Simulation summary

BrOTb (P4/nmm); r2SCAN+rVV10 (remark: 4f levels left out); calculated VBM–CBM gap 4.85 eV
AlB2-type B2Ti (P6/mmm); PBEsol; lowest zone-centre optic mode frequency (negative when imaginary) 526.1 cm-1
BaI8La2 (C2/m); r2SCAN; ΔEf -1.79 eV per atom
Au2InSc (Fm-3m); r2SCAN; hyperbolic bandwidth 0.00 eV; C*ab 12; lightness in CIE L*a*b* colour space 82; color coordinate a* 1; yellowness (b*) 12; minimum plasma frequency over polarization directions 6.13 eV
Ba5Ga5Sn (P-6m2); r2SCAN; ρ_calc 5.55 g/cm³; energy above the convex hull of competing phases 10 meV per atom; energy of cohesion 3.12 eV per atom; density of states at the Fermi energy 0.45 per eV per atom
rhombohedral AlBiO3 (R3c); r2SCAN, with polar phonons by Feynman's polaron; mp* (large electron polaron) 0.509 m0
Mo (Im-3m), +2.25% shear strain between [110] and [001]; PBEsol; ρ(300 K) 5.3 micro-ohm cm [expt.: unstrained Mo (Im-3m): resistivity 5 μΩ cm (bulk)]
MoN2Ti (P-6m2), on the lattice of HfTiN2; LDA; calculated VBM–CBM gap 0.00 eV
B2 RhGa (Pm-3m); the RPA on formation and cohesion (on PBEsol's orbitals); formation energy in the random phase approximation -0.74 eV per atom; E_coh (RPA) 4.78 eV per atom [expt.: formation enthalpy -146 kJ/mol (by direct synthesis calorimetry)]
CrSBr (Pmmn), sheet, 2 layers; HSE06; net magnetic moment μ 1.00 μB per atom
orthorhombic Br3CsPb (Pnma), (010) surface, 4.7 Å film; PBEsol+D3; surface ionization energy 6.32 eV [expt.: Br3CsPb (orthorhombic perovskite, Pnma): surface ionisation energy 6.53 eV (film, UPS with fitted band onset)]
InNbS2 (R3m); r2SCAN; average volume per atom 21.1 Å^3/atom
CN2NbTi2 (I4mm); PET-OMAD-S (machine-learned potential); bulk modulus B 268 GPa
As4CoMn (P2/m); PBEsol; ΔEf -0.33 eV per atom
H3K3Pb3SiSn2 (P31m); r2SCAN+rVV10; net magnetic moment μ 0.00 μB per atom
Ba3Ge2C6H3 (P3m1); r2SCAN; average volume per atom 16.5 Å^3/atom